DFT results

CrPd8 (I4/mmm) / DFT-r2SCAN / distance to the convex hull: 0.0 meV per atom / cohesive energy: 4.11 eV/atom / Fermi-level density of states: 1.69 per eV per atom / unenhanced Sommerfeld coefficient γ: 35.82 mJ/(mol K²) / ρ: 11.26 g/cm³
CuOsCl6 (C2/m) / r2SCAN+rVV10 / heat capacity at 50 K and constant volume: 59.2 J/(mol K) / heat capacity at 100 K and constant volume: 116.0 J/(mol K) / heat capacity at 200 K and constant volume: 168.0 J/(mol K) / heat capacity at 298 K and constant volume: 184.0 J/(mol K) / heat capacity at 600 K and constant volume: 195.2 J/(mol K) / heat capacity at 1000 K and constant volume: 198.4 J/(mol K)
CuBeSe2 (I-42d) / PBEsol+DMFT / Sommerfeld parameter γ: 7.720 mJ/(mol K²)
Li2In5 (P4/mbm) / DFT-r2SCAN / distance to the convex hull: 24 meV per atom / cohesive energy: 2.37 eV/atom / Fermi-level density of states: 0.36 per eV per atom / unenhanced Sommerfeld coefficient γ: 6.02 mJ/(mol K²) / ρ: 6.11 g/cm³
TaW3Mo2 (P4/mmm) / PBEsol+DMFT / Sommerfeld parameter γ: 6.588 mJ/(mol K²)
a-Fe63Ni23Nb14 (at.%) / DFT-r2SCAN (remark: a learned potential made the glass; some cells are partly ordered) / phonon entropy Sph (T = 300 K): 3.67 k_B per atom / ZPVE: 35.3 meV per atom
Ca2MgSn3Te6 (C2/m) / r2SCAN+rVV10 / heat capacity at 50 K and constant volume: 167 J/(mol K) / heat capacity at 100 K and constant volume: 248 J/(mol K) / heat capacity at 200 K and constant volume: 284 J/(mol K) / heat capacity at 298 K and constant volume: 293 J/(mol K) / heat capacity at 600 K and constant volume: 298 J/(mol K) / heat capacity at 1000 K and constant volume: 299 J/(mol K)
Ac2Pd2Au (Cmmm) / DFT-r2SCAN / distance to the convex hull: 2 meV per atom / cohesive energy: 4.61 eV/atom / Fermi-level density of states: 0.60 per eV per atom / unenhanced Sommerfeld coefficient γ: 7.05 mJ/(mol K²) / ρ: 11.03 g/cm³ / SOC-corrected formation energy: -0.882 eV/atom
chalcopyrite copper gallium selenide (CuGaSe2), at 0.5 GPa / DFT-PBEsol / lowest zone-centre optic mode frequency (negative when imaginary): 63.15 cm^-1 / average linear CTE at room temperature: 7.310 ppm/K / Grüneisen coefficient at a temperature of 300 K: 0.876 / isobaric heat capacity Cp at room temperature: 94.84 J/(mol K) / standard entropy at 298.15 K: 144.28 J/(mol K); vs experiment: CuGaSe2 (I-42d) at ambient pressure: linear thermal expansion coefficient 13.1 10⁻⁶/K (in the basal plane, 295 K)
TiPd6Ge6 (P6/mmm) / PBEsol+DMFT / Sommerfeld parameter γ: 29.15 mJ/(mol K²)
Ir3Ge7 (Im-3m) / DFT-r2SCAN / heat capacity at 50 K and constant volume: 62 J/(mol K) / heat capacity at 100 K and constant volume: 156 J/(mol K) / heat capacity at 200 K and constant volume: 219 J/(mol K) / heat capacity at 298 K and constant volume: 235 J/(mol K) / heat capacity at 600 K and constant volume: 246 J/(mol K) / heat capacity at 1000 K and constant volume: 248 J/(mol K)
RuO2 (C2/m), +0.5% biaxial strain in the (001) plane / PBEsol+DMFT / Sommerfeld parameter γ: 7.656 mJ/(mol K²); vs experiment: RuO2 (P42/mnm): Sommerfeld coefficient 5.13 mJ/(mol K²) (from 1.1 to 10 K, from the heat capacity, on a single crystal)